{"formula": "HfSiC2", "sg": "P-4m2, no. 115", "xc": "PET-OMAD-S (machine-learned potential)", "Voigt–Reuss–Hill shear modulus [GPa]": 55.88, "VRH Young's modulus [GPa]": 151.5, "elastic stiffness c11 [GPa]": 335.6, "elastic stiffness c12 [GPa]": 61.53, "elastic stiffness c13 [GPa]": 121.0, "elastic stiffness c33 [GPa]": 299.1}
{"formula": "BaCaThO4", "sg": "Cmc21, no. 36", "xc": "DFT-r2SCAN", "net magnetization [μ_B/atom]": 0.00}
{"formula": "Ca impurity in 700-nm-thick Ga18In18N36 with a doping concentration of 1 × 10¹⁷ cm⁻³", "xc": "VASP (PBE+U)", "Et − Ev [eV]": 0.5029, "Voc [V]": 1.28, "ηPV [%]": 11.3}
{"formula": "Cs2(N3)Cl", "sg": "I4/mmm, no. 139", "xc": "DFT-r2SCAN", "r2SCAN electronic dielectric constant": 2.56}
{"formula": "ZrFePdSi2", "sg": "I-4m2, no. 119", "xc": "PET-OMat-S (machine-learned potential)", "elastic stiffness c44 [GPa]": 76.68, "Poisson's ratio (Hill)": 0.296, "polycrystalline longitudinal elastic wave velocity vl [km s⁻¹]": 6.246, "speed of sound (shear waves, polycrystal) [km s⁻¹]": 3.364, "elastic-constant Debye temperature TD [K]": 455.1}
{"formula": "Ta2O5", "sg": "Pmmn, no. 59", "case": "using the V2O5 cell parameters", "xc": "AM05", "computed smallest valence-to-conduction band gap at the same k-point [eV]": 2.455, "experiment": "unstrained Ta2O5 (Amm2): band gap 4.0 eV (powder, diffuse reflectance)"}
{"formula": "Zn2B2O5", "sg": "C2/c", "xc": "DFT-r2SCAN", "volumetric mass density [g/cm³]": 3.79, "atomisation energy per atom [eV per atom]": 5.44}
{"formula": "SrAlPbH", "sg": "P4/nmm, no. 129", "xc": "r2SCANh", "volumetric mass density [g/cm³]": 5.96, "energy relative to competing phases [meV/atom]": 54}
{"formula": "ZrSeTe", "sg": "P3m1, no. 156", "case": "sheet, 1 layer thick", "xc": "PBE+D3(BJ)", "cleavage energy Ecl [J m-2]": 0.49}
{"formula": "rutile SnO2", "sg": "P42/mnm, no. 136", "case": "(001)-plane biaxial strain: -2.4%, cell clamped out of plane", "xc": "DFT-PBEsol", "computed smallest valence-to-conduction band gap at the same k-point [eV]": 1.324, "experiment": "SnO2 (P42/mnm): band gap 3.5 eV (n-type electrode)"}
{"formula": "Cs4Rb2(O2)3", "sg": "Immm, no. 71", "xc": "DFT-HSE06", "computed band gap [eV]": 3.16}
{"formula": "L10 CoPt", "sg": "P4/mmm", "case": "no spin", "xc": "DFT-PBE", "density of states N(E) averaged over approximately EF ± 0.4 eV [states/eV per atom]": 2.182}